r²SCAN gives Pd2Pt3B2 [C2/m] a density of states at the Fermi level of 0.35 per eV per atom.
r²SCAN+rVV10 predicts that C8H11BO4 [P-1] has an E_hull of 208 meV per atom, an E_coh of 4.86 eV atom⁻¹ and a crystallographic density Dx of 1.47 g/cm3.
GAM predicts that Nb6Fe2CuNi [Fmm2] (remark: doubtful: it includes the strain energy of another functional's geometry) has an enthalpy of formation of 0.3 eV atom⁻¹.
r²SCAN+rVV10 gives intermetallic Y4RuNi3 [P4/mmm] a density of states within about 0.2 eV of the Fermi energy of 0.517 states/eV per atom.
r²SCAN gives the sodium scandium selenide Na5Sc3Se4 [P-3m1] a rigidity modulus of 10 GPa and a Young modulus of 25 GPa.
r²SCAN+U predicts that the potassium iron platinum oxide KFePt2O6 [P-31m] has a V/N of 16 Å3/atom.
r²SCAN shifted to the HSE06 gap gives ScIrF6 [R-3] a refractive index n (λ → ∞) of 1.63, a high-frequency dielectric constant of 2.65, a n(589 nm) of 1.65, a zero-frequency electronic birefringence Δn(0) of 0.022, a double refraction for 589 nm light of 0.025 and a V-number of 45.
GGA-PBEsol predicts that the calcium nickel silicide CaNiSi3 [I4mm] has a wavenumber of the lowest-lying optical phonon at the Brillouin zone centre (negative if imaginary) of 150.6 cm⁻¹, a phonon contribution to the basal-plane electrical resistivity at 300 K of 14.65 μΩ·cm, a c-axis ρe-ph at 300 K of 25.17 μΩ·cm, an electron-phonon coupling strength λ of 0.376 and an electron mean free path (EMFP) at 300 K of 9.434 nm.
r²SCAN predicts that CaMn2PN [Cmcm] (at 300 K) has a median mean free path (MFP) of heat-conducting phonons of 40 nm, a median velocity of the phonons responsible for heat conduction of 3.5 km/s and a median phonon scattering time for heat-carrying modes of 11 ps.
GGA-PBEsol predicts that Ba2CaLaSb2 [P-4m2] has a V/N of 36 Å3/atom.
r²SCAN gives CdLuAsS [R3m] a wavenumber of the lowest-lying optical phonon at the Brillouin zone centre (negative if imaginary) of 33.28 cm⁻¹.
r²SCAN+rVV10 predicts that amorphous Ta0.55Ba0.19Ge0.15Si0.11O2.08 (remark: a learned potential made the glass) has a harmonic specific heat at 500 K of 0.389 kJ/(kg K) and a harmonic specific heat at 600 K of 0.404 kJ/(kg K).
HSE gives α-GeSe a calculated Eg (direct) of 1.42 eV. Experiment gives it a smallest direct gap of 1.15 eV (single crystal, room-temperature absorption).
r²SCAN gives the lanthanum iridium phosphide LaIrP [I41md] a wavenumber of the lowest-lying optical phonon at the Brillouin zone centre (negative if imaginary) of 80.48 cm⁻¹.
PET-MAD-S 1.6 (machine-learned potential) predicts that intermetallic CaAl2Ga4 [I4/mmm] has a V/N of 19 Å3/atom.
HSE06 + spin-orbit coupling predicts that MgS/MgSe, (001) orientation, at the in-plane lattice constant of MgS0.5Se0.5 has an electron barrier from MgS into MgSe of -0.129 eV, a hole barrier from MgS into MgSe of -0.692 eV, a calculated band gap of MgS of 4.36 eV and a calculated band gap of MgSe of 3.54 eV.
r²SCAN+rVV10 gives Pd3P2Se6S2 [P-3m1] an electron effective mass m* of 0.47 mₑ.
rVV10 gives LaBrI2 [Cmcm] (+3% biaxial strain in the (010) plane, other dimensions held) a wavenumber of the lowest-lying optical phonon at the Brillouin zone centre (negative if imaginary) of 43.95 cm⁻¹.
PBE0 gives a Na substitutional on Mg in magnesium oxide MgO an acceptor ionization energy (0/-1) of 0.64 eV.
r²SCAN predicts that perovskite CaIrO3 has a crystallographic density Dx of 8.15 g/cm3, a signed distance to the hull of all other phases (positive above) of 39 meV per atom, an E_coh of 5.41 eV atom⁻¹ and a total density of states (TDOS) at EF of 0.32 per eV per atom.
r²SCAN+U predicts that MgCrF6 [R-3] has a u_rms,∥c(Mg, 298 K) of 0.086 Å, a 298 K rms displacement ⟨u_⊥c²⟩^(1/2) of magnesium atoms of 0.089 Å, a u_rms,∥c(Cr, 298 K) of 0.074 Å, a 298 K rms displacement ⟨u_⊥c²⟩^(1/2) of chromium atoms of 0.077 Å, a u_rms,∥c(F, 298 K) of 0.112 Å and a 298 K rms displacement ⟨u_⊥c²⟩^(1/2) of fluorine atoms of 0.109 Å.
HSE predicts that intermetallic In3SnBi [P21/m] has a V/N of 29 Å3/atom.
r²SCAN gives cubic Laves phase PuNi2 a Pu 6d orbital occupancy per atom of 2.7, an occupied Pu 6d band center relative to the Fermi level of -2.99 eV, a Pu 5f orbital occupancy per atom of 5.4, an occupied Pu 5f band center relative to the Fermi level of -1.17 eV, a Ni 3d orbital occupancy per atom of 8.8 and an occupied Ni 3d band center relative to the Fermi level of -1.97 eV.
HSE06, as a correction to r²SCAN+rVV10 predicts that the (001) surface of LiMgCd4Zn5InS12 [P2/m] has a surface IP (HSE06, most stable facet) of 7.41 eV and a surface electron affinity (EA) from the HSE06 hybrid functional of 4.70 eV.